DFT results

With r2SCAN+D4, we obtain for ThNF (R3̄m) a calculated density of 9.41 g/cm³ and an E_compound − E_competing phases of -120 meV/atom.
With DFT-r2SCAN, we obtain for V₄C₃ (Pm3̄m) a max. atomic moment of 0.42 Bohr magnetons, a saturation magnetic polarisation J_s of 0.10 T, an absolute spin polarisation at the Fermi level of 10 % and an energy by which FM order is favored over the best competing order of -5 meV per magnetic atom.
With DFT-HSE06, we obtain for KAuO (I4/mmm) a computed E_g (direct) of 3.04 eV.
With DFT-PBEsol, we obtain for KFeSe2 (C2/c) a computed widest gap in the density of states around E_F of 0.274 eV and a computed energy of the lowest unoccupied state relative to the highest occupied state of 0.274 eV.
With DFT-r2SCAN, we obtain for Fe₆ZnInH₂ (Fm3̄m) a calculated density of 8.04 g/cm³, an E_compound − E_competing phases of 61 meV/atom, a cohesive energy per atom of 3.60 eV atom⁻¹ and a total DOS at the Fermi energy of 0.39 per eV per atom.
Calculations on α-MgSO₄ with DFT-HSE06 yield a computed band gap of 7.79 eV.
With r2SCAN, for the best-conducting or the mean polarisation, we obtain for NbO (Pm3̄m) an energy of the lowest-lying plasmon mode for the most conducting or the mean polarization of 6.78 eV.
With optB86b-vdW, we obtain for AgTe₃ (Im3̄m) a calculated density of 7.19 g/cm³ and a total DOS at the Fermi energy of 0.634 per eV per atom.
With RPBE, we obtain for orthorhombic LuFeO3 (Pnma) (compare: mixture) a V_0 (RPBE) of 11.50 A^3/atom, an energy of formation E_f at the RPBE level of -2.216 eV atom⁻¹ and a largest atomic magnetic moment calculated with the RPBE functional of 3.60 Bohr magnetons. As measured, it has a volume of 10.94 Å³/atom (diffraction).
With mBJ, we obtain for rock-salt MgSe (Fm3̄m) (applied [110]–[001] shear of +1.8%) a computed E_g (direct) of 3.714 eV. Experiment gives unstrained MgSe (zinc blende, F-43m) a band gap of 4.05 eV (300 K).
With DFT-HSE06, we obtain for HgIn2Se4 (I-4) a computed E_g (direct) of 1.49 eV, a calculated density of 5.97 g/cm³ and an E_compound − E_competing phases of -28 meV/atom. As measured, HgIn2Se4 (I-4) has a band gap of 1.45 eV and a density of 6.3 g/cm³ (defect chalcopyrite).
Calculations on Na₇Ge₂SbO₁₀ (C2/m) with DFT-r2SCAN yield a total magnetic moment per atom of 0.00 μ_B/atom.
Calculations on cubic GaAs with GFN1-xTB (tight binding) yield a mean atomic volume of 24.1 A^3/atom. When GaAs (F-43m) is measured, the volume is 22.59 Å³/atom (diffraction).
With r2SCAN+rVV10, we obtain for OsO2F (Imma) a transparency bandwidth above the lowest plasmon energy of 0.01 eV, an energy width of the hyperbolic regime of 2.64 eV, a C* of 12, a lightness index L* of 83, a CIELAB a* of -3 and a CIELAB b* of 11.
With DFT-PBEsol, we obtain for GaAl2As3 (I-4m2) a lowest optical-branch frequency at the BZ center (negative for an imaginary mode) of 78.12 1/cm, a lattice thermal conductivity at room temperature, averaged over x, y and z of 35.91 W/m-K, a lattice contribution to the thermal conductivity normal to the c axis at room temperature of 39.94 W/m-K and an average κ_L at room temperature (isotopically pure) of 36.25 W/m-K.
Calculations on NaInO₂ (R3̄m) (uniaxial strain ∥ [0001]: +1%) with DFT-PBEsol (remark: doubtful) yield a directionally averaged hole effective mass (harmonic mean) of 1.424 m0.